Calculated properties

Q: What does HSE06 fit to orders, Monte Carlo give for Ca2CoSi2O7 (space group P-421m) (transition: Néel)?
A: The Néel temperature from HSE06 energy mapping is 6 K.
Experiment gives Ca2CoSi2O7 (P-421m) a Néel temperature of 6 K.